Computed values

## SnHfGe2O7 [C2, monoclinic]
DFT-r2SCAN results
E_f: -2.21 eV/atom

## Pt3SrP [P4/nmm, tetragonal]
DFT-r2SCAN results
11 component of the elastic stiffness tensor in Voigt notation: 216 GPa
12 component of the elastic stiffness tensor in Voigt notation: 78.8 GPa
13 component of the elastic stiffness tensor in Voigt notation: 115 GPa
33 component of the elastic stiffness tensor in Voigt notation: 240 GPa
44 component of the elastic stiffness tensor in Voigt notation: 60.6 GPa
66 component of the elastic stiffness tensor in Voigt notation: 51.7 GPa

## YMnPdSi2 [I-4m2], (100) surface, 8.0 Å film
PBEsol+DMFT results
highest long-lived on-site d-electron moment in the paramagnetic (PM) phase: 3.457 μ_B
max. d-shell μ_inst: 3.607 μ_B

## glassy GeSbSe (atomic ratio Ge:Sb:Se = 21:17:62)
a learned potential results
density: 4.525 g/cm³
total atomic number density: 32.090 atoms/nm³
average CN: 2.652

## Gd2Si2O7 [P2_1/c, monoclinic]
DFT-r2SCAN results
square root of the a-axis mean-square displacement of O at 298 K: 0.079 Å
r.m.s. amplitude of vibration of oxygen parallel to the b axis at 298 K: 0.083 Å
√⟨u_c²⟩ of O at 298 K: 0.081 Å

## HgCuO2 [I4_1/a, tetragonal], temperature: 300
Boltzmann equation in PET-OMat, on a structure that the potential relaxed and DFT didn't results
MLIP-BTE fraction of phonon thermal conductivity arising from intermode tunneling at room temperature: 6.42 %
τ_4ph⁻¹/τ_tot⁻¹ for heat-carrying phonons at room temperature (machine-learned potential, Boltzmann equation): 8.8 %
κ-weighted median phonon MFP (MLIP, BTE, 300 K): 20.5 nm
aa component of the lattice thermal conductivity tensor at room temperature (phonon Boltzmann equation, ML interatomic potential): 4.28 W/mK
b-axis lattice thermal conductivity at room temperature (machine-learned interatomic potential, phonon BTE): 4.28 W/mK
c-axis phonon thermal conductivity κ_ph at room temperature (Boltzmann transport equation, MLFF): 3.46 W/mK

## BaCuSi [P4/nmm], (100) surface, 6.2 Å film
rev-vdW-DF2 results
D(E) averaged from about 0.2 eV below to about 0.2 eV above E_F: 0.645 states/eV per atom

## ordered Mg0.5Cd0.5O [I-42d, tetragonal]
DFT-PBEsol results
lowest optical-branch frequency at the BZ center (negative for an imaginary mode): 96.31 cm⁻¹

## Al2InN3 [Cc, monoclinic]
DFT-r2SCAN results
electron occupation of the 5s subshell per indium atom: 0.7
In 5s-band center vs. VBM (occupied states): -5.35 eV
electron occupation of the 5p subshell per indium atom: 1.0
In 5p-band center vs. VBM (occupied states): -2.53 eV
electron occupation of the 3p subshell per aluminum atom: 0.9
Al 3p-band center vs. VBM (occupied states): -3.03 eV

## NiSi3P4(001) surface [I-42m, tetragonal], top layer NiSi, then 2 P
DFT-r2SCAN results
work function: 4.50 eV

## wurtzite-type ZnO (10−10) covered by Zn (0001)
r²SCAN+rVV10 results
interlayer distance at the interface: 2.24 Å

## ordered Sr0.75Ca0.25FeO3 [Amm2, orthorhombic]
r²SCAN+U results
ρλ figure of merit along the worst transport axis: 32.8 ×10⁻¹⁶ Ω m²
degree of transport spin polarisation: 100 %

## Al2S3 [I41/amd], Mg on Al's site, site 8e at 0 0.25 0.2
r²SCAN with HSE06 band edges results
remark: further charges may be stable
no-phonon line energy for electron trapping by the defect in charge state 0: 2.03 eV
lattice relaxation energy for electron capture by the 0 charge state: 0.74 eV
average phonon energy for electron capture in charge state 0: 40 meV
lower bound on the electron–phonon coupling strength (Huang–Rhys S) for electron capture at defect charge 0: 18.4
classical electron capture barrier ΔE_b (initial charge 0): 0.57 eV
luminescence peak if a centre of charge 0 captures an electron radiatively: 1.29 eV

## CrZnBiO5 [P2_1/c, monoclinic]
r²SCAN+U results
atomic volume: 13.8 Å^3/atom

## RuEu6O12 [R-3, rhombohedral]
DFT-r2SCAN results
shortest Ru–O distance: 1.97 Å
shortest Eu–O distance: 2.21 Å

## ordered ZnSnSb1.5P0.5(001) surface [C2, monoclinic], top layer half a plane of Sb, then Zn
r²SCAN+rVV10 results
displacement of surface antimony atoms away from the middle of the slab: -0.14 Å

## Na2Ni2Co3AlO12 [P31m], double counting: following, bands: pbesol, kelvin: 600
PBEsol+DMFT at 600 K results
relative change in ρ at one-tenth of the assumed scattering rate: 40 %
paramagnetic-state power factor at 600 K from dynamical mean-field theory: 2.9 μW/(cm K²)
electronic contribution to the thermal conductivity of the paramagnetic phase at 600 K (DMFT): 1.2 W/mK

## ZnCu2Ca5 [I4/mcm, tetragonal]
DFT-r2SCAN results
Ca 3d contribution to N(E_F) in states per eV per Ca atom: 0.56
Cu 3d contribution to N(E_F) in states per eV per Cu atom: 0.045
Zn 3d contribution to N(E_F) in states per eV per Zn atom: 0.005

## GaCo3Sc2 [R-3m, rhombohedral], at 5 GPa
HSE03 results
atomic volume: 13.4 Å^3/atom

## Pnma NiSi(111) on P6/mmm MgB2(10-10)
r²SCAN+rVV10 results
work of separation (WoS): 3.54 J/m2
minimum distance across the interface d_min: 1.91 Å
junction contact potential: -0.180 eV

## Mn5Nb2Ti3 [P-3m1, trigonal]
DFT-r2SCAN results
net magnetic moment μ: 0.60 μB per atom

## NiDySb [F-43m, cubic]
B3LYP results
atomic volume: 21.8 Å^3/atom
lab value: volume 20.92 Å³/atom (diffraction)

## AuLaS2 [Pnnm, orthorhombic]
r²SCAN+rVV10 results
effective mass of electrons: 0.42 mₑ

## AgTbBaTe3 [Cmcm, orthorhombic]
r²SCAN+rVV10 results
remark: without LO-TO splitting
highest optical phonon frequency at Γ: 144 cm⁻¹

## Ga2Ni2ScLa [P-3m1, trigonal]
DFT-r2SCAN results
ρλ figure of merit along the worst transport axis: 16.9 ×10⁻¹⁶ Ω m²

## HgLi2SiSe4(100) surface [I-42m, tetragonal], 11.4 Å film
SevenNet-0 (machine-learned potential) results
E_surf: 0.30 J/m2

## Hf4FeC3P2 [P21/m], double counting: fixed, bands: r2scan, kelvin: 600
r²SCAN+DMFT at 600 K with a fixed double counting results
magnetic-ion PDOS normalized to the total DOS at the poorer DMFT gap edge (0 when the gap is absent or determined by a wide band): 0.00 %

## ZnPt2 [P2/m, monoclinic]
DFT-r2SCAN results
atomic volume: 14.6 Å^3/atom

## LiCa2C3H [P4/mbm, tetragonal]
DFT-r2SCAN results
remark: has imaginary modes
wavenumber of the most imaginary phonon mode: -61 cm⁻¹
maximum phonon frequency: 1810 cm⁻¹
highest LO phonon frequency at Γ: 1810 cm⁻¹

## CrNbGe [P4/nmm, tetragonal]
DFT-r2SCAN results
atomic volume: 15.5 Å^3/atom

## LiScBa2O4 [P4/mmm, tetragonal]
MACE-MPA-0 (machine-learned potential) results
bulk modulus: 72 GPa

## SnSr6O8 [Fm-3m, cubic], oxygen vacancy (V_O), site 24e at 0.21 0 0
r²SCAN with HSE06 band edges results
remark: further charges may be stable
0–0 transition energy for hole capture starting from charge state +1: 2.48 eV
structural relaxation energy after a defect of charge +1 captures a hole: 0.96 eV
avg. phonon energy (h⁺ capture at q = +1): 43 meV
Huang–Rhys factor (lower bound) for hole capture in the +1 charge state: 22.6
ΔE_b (classical, nonradiative hole capture, q = +1): 0.60 eV
vertical emission energy for radiative hole capture by the +1 state: 1.52 eV